Simulation summary

Formula  Symmetry  System  experimental value  Functional  Remark  Result
KZnAs  P63/mmc  +1.5% uniaxial strain along [0001]  unstrained KZnAs (P63/mmc): a = 4.23, c = 10.234 Å (diffraction)  GGA-PBEsol  -  lattice parameter a 4.193 angstrom; unit-cell edge length c 10.32 angstrom; ρ_calc 3.794 g/cm^3; mean nearest-neighbour distance 2.793 angstrom; d_min(As–first shell) 2.421 angstrom; d_max from As to its first coordination shell 2.421 angstrom
NaN₃  R3̄m  -  a = 3.646, c = 15.214 Å (F5_1, trigonal), density 1.846 g/cm³ (hexagonal, 293 K)  r2SCAN meta-GGA  -  lattice parameter a 3.588 angstrom; unit-cell edge length c 15.27 angstrom; ρ_calc 1.903 g/cm^3; mean nearest-neighbour distance 1.505 angstrom
hexagonal Na₃Sb  -  -  a = 5.36, c = 9.5 Å (α, hexagonal), density 2.67 g/cm³ (hexagonal, calculated density)  r2SCAN meta-GGA  -  lattice parameter a 5.320 angstrom; unit-cell edge length c 9.474 angstrom; ρ_calc 2.728 g/cm^3; mean nearest-neighbour distance 3.111 angstrom; d_min(Sb–first shell) 3.072 angstrom; d_max from Sb to its first coordination shell 3.457 angstrom
cubic HgTe  F4̄3m  -  a = 6.461 Å (zinc-blende), density 8.09 g/cm³ (cubic)  GGA-PBEsol  -  lattice parameter a 6.517 angstrom; ρ_calc 7.875 g/cm^3; mean nearest-neighbour distance 2.822 angstrom; average bond length from Hg to its 4 closest atoms 2.822 angstrom
brucite MgH2O2  P-3m1  +1% uniaxial strain along [11-20]  unstrained MgH2O2 (brucite, P-3m1): a = 3.147, c = 4.769 Å (299 K, X-ray diffraction), density 2360 kg/m³ (288 K)  PBE+D3(BJ)  -  lattice parameter a 3.154 angstrom; unit-cell edge length c 4.579 angstrom; ρ_calc 2.439 g/cm^3; mean nearest-neighbour distance 1.191 angstrom; mean strain normal to the load axis -0.199 %
GaAlN2  P3m1  -1.2% biaxial strain in the (0001) plane  -  GGA-PBEsol  -  lattice parameter a 3.110 angstrom; unit-cell edge length c 5.131 angstrom; ρ_calc 4.817 g/cm^3; mean nearest-neighbour distance 1.900 angstrom; d_min(Ga–first shell) 1.922 angstrom; d_max from Ga to its first coordination shell 1.957 angstrom
δ′-NbN  P6₃/mmc  (0001)-plane biaxial strain: -2.4%  unstrained NbN (B1 (NaCl), Fm-3m): density 8.43 g/cm³; unstrained NbN (δ (NbN II), hexagonal, P63/mmc): a = 2.968, c = 5.535 Å (X-ray powder diffraction)  GGA-PBEsol  -  lattice parameter a 2.887 angstrom; unit-cell edge length c 5.582 angstrom; ρ_calc 8.810 g/cm^3; mean nearest-neighbour distance 2.174 angstrom; d_min(N–first shell) 2.174 angstrom; d_max from N to its first coordination shell 2.174 angstrom
CaAlSiH  P3m1  -2% biaxial strain in the (0001) plane  unstrained CaAlSiH (P3m1): a = 4.133, c = 4.761 Å (powder)  GGA-PBEsol  -  lattice parameter a 4.039 angstrom; unit-cell edge length c 4.637 angstrom; ρ_calc 2.438 g/cm^3; mean nearest-neighbour distance 2.065 angstrom; d_min(Al–first shell) 1.756 angstrom; d_max from Al to its first coordination shell 1.756 angstrom
NaH₄N₃C₃O₄  P1̄  -  a = 3.597, b = 9.126, c = 9.234 Å (on the paper's own axes)  PBE+D3(BJ)  -  lattice parameter a 3.587 angstrom; unit-cell parameter b 9.125 angstrom; unit-cell edge length c 9.168 angstrom; ρ_calc 1.896 g/cm^3; mean nearest-neighbour distance 1.224 angstrom; d_min(O–first shell) 0.988 angstrom
hcp Li  P63/mmc  -3% uniaxial strain along [0001]  unstrained Li (hexagonal, P63/mmc): a = 3.111 Å  GGA-PBEsol  doubtful: the k-mesh, or the interpolation on it, may be too coarse  lattice parameter a 3.060 angstrom; unit-cell edge length c 4.925 angstrom; mean nearest-neighbour distance 3.031 angstrom; d_min(Li–first shell) 3.031 angstrom; d_max from Li to its first coordination shell 3.060 angstrom; mean strain normal to the load axis 0.896 %
LaAgSb2  P4/nmm  at 8 GPa  LaAgSb2 (tetragonal ZrCuSi2-type, P4/nmm) at ambient pressure: a = 4.391, c = 10.848 Å (powder XRD)  GGA-PBEsol  -  lattice parameter a 4.282 angstrom; unit-cell edge length c 10.13 angstrom; ρ_calc 8.764 g/cm^3; mean nearest-neighbour distance 2.938 angstrom; d_min(Ag–first shell) 2.794 angstrom; d_max from Ag to its first coordination shell 3.028 angstrom
C  R3̄m  under 1 GPa pressure  C (lonsdaleite, P63/mmc) at ambient pressure: density 3.51 g/cm³  rev-vdW-DF2  -  lattice parameter a 2.463 angstrom; unit-cell edge length c 19.99 angstrom; ρ_calc 2.280 g/cm^3; mean nearest-neighbour distance 1.422 angstrom; d_min(C–first shell) 1.422 angstrom; d_max from C to its first coordination shell 1.422 angstrom